According to r2SCANh, GeAs [C2/c] has a calculated direct band gap of 2.09 eV, a calculated electronic band gap Eg with SOC included of 1.78 eV, a crystallographic density Dx of 4.63 g/cm³ and an E_hull (compound itself excluded from the hull) of 26 meV atom⁻¹. Measurements on GeAs (monoclinic layered, C2/m) find a band gap of 0.8 eV (single crystal, 77 K, scanning tunnelling spectroscopy). Measurements on GeAs (tetragonal high-pressure phase (distorted NaCl), quenched, I4mm) find a density of 6.1 g/cm³ (X-ray density). According to HSE06, KNaGdNbO5 [P4/nmm] has a calculated direct band gap of 4.73 eV and a calculated electronic band gap Eg with SOC included of 4.72 eV. According to HSE06, RbCdInBr6 [P312] has a calculated direct band gap of 3.91 eV, a calculated electronic band gap Eg with SOC included of 3.74 eV and a calculated minimum vertical band gap in the presence of SOC of 3.76 eV. At the HSE06 level, C12H12Br2MnN4O2 [C2/c] shows a calculated direct band gap of 2.71 eV. According to HSE06, K4Ru2OF10 [I4/mmm] has a calculated direct band gap of 1.95 eV and a calculated electronic band gap Eg with SOC included of 1.91 eV. At the HSE06 level, NaGe2N3 [Cmc21] shows a calculated direct band gap of 4.13 eV. According to HSE06, Y2SiO4(CO3) [P-1] has a calculated direct band gap of 6.93 eV and a calculated electronic band gap Eg with SOC included of 6.88 eV. At the HSE06 level, Tl3NpTi2Te6 [C2/m] shows a calculated direct band gap of 0.66 eV. At the HSE06 level, Rb2Mg3Mo6O16 [P63/mmc] shows a calculated direct band gap of 2.78 eV. At the r2SCAN level, CuInHfTe2S [Cmcm] shows a calculated direct band gap of 0.26 eV and a calculated electronic band gap Eg with SOC included of 0.18 eV. At the r2SCANh level, stannite-type Cu2ZnGeS4 shows a calculated direct band gap of 1.53 eV, a calculated electronic band gap Eg with SOC included of 1.51 eV, a crystallographic density Dx of 4.41 g/cm³ and an E_hull (compound itself excluded from the hull) of 5 meV atom⁻¹. Measurements on it find a band gap of 2.25 eV (stannite, 300 K, direct) and a density of 4.354 g/cm³ (stannite, 300 K, X-ray). According to GW (G0W0 from r2SCAN), Al3O3N [Pnma] has a calculated direct band gap of 7.18 eV, a QP weight at the VBM of 0.81 and a quasiparticle residue at the bottom of the conduction band of 0.85. According to HSE06, BaLaZnRuO6 [P1] has a calculated direct band gap of 2.68 eV. At the HSE06 level, Rb2NpI2Br4 [C2/m] shows a calculated direct band gap of 2.80 eV. According to HSE06, alpha-NaFeO2-type SrHfN2 [R-3m] has a calculated direct band gap of 1.85 eV, a calculated electronic band gap Eg with SOC included of 1.13 eV and a calculated minimum vertical band gap in the presence of SOC of 1.78 eV. At the HSE06 level, Fe5O3F7 [C2] shows a calculated direct band gap of 1.38 eV. At the HSE06 level, V4O3F5 [Cm] shows a calculated direct band gap of 1.10 eV. According to HSE06, Cu2SnS3 [Fdd2] has a calculated direct band gap of 0.53 eV, a calculated electronic band gap Eg with SOC included of 0.52 eV and a calculated minimum vertical band gap in the presence of SOC of 0.52 eV. According to HSE06, spinel CoCr2O4 [Fd-3m] has a calculated direct band gap of 3.92 eV. Experiment gives CoCr2O4 (Fd-3m) a band gap of 2.5 eV (single crystal, 10 K, optical conductivity onset from reflectivity). At the r2SCAN+rVV10 level, Cs2Cu2CdBr6 [C2/m] shows a calculated direct band gap of 0.74 eV. At the HSE06 level, GeIr2Se5 [P2/m] shows a calculated direct band gap of 1.52 eV, a calculated electronic band gap Eg with SOC included of 1.30 eV and a calculated minimum vertical band gap in the presence of SOC of 1.52 eV. At the HSE06 level, Sr5VN5 [Pbcm] shows a calculated direct band gap of 2.35 eV and a calculated electronic band gap Eg with SOC included of 2.33 eV. According to r2SCAN+rVV10, Tl6O2Se [P31m] has a calculated direct band gap of 1.08 eV and a calculated electronic band gap Eg with SOC included of 0.67 eV. At the HSE06 level, Ba4Te3S [P2/c] shows a calculated direct band gap of 2.32 eV, a calculated electronic band gap Eg with SOC included of 2.07 eV and a calculated minimum vertical band gap in the presence of SOC of 2.07 eV.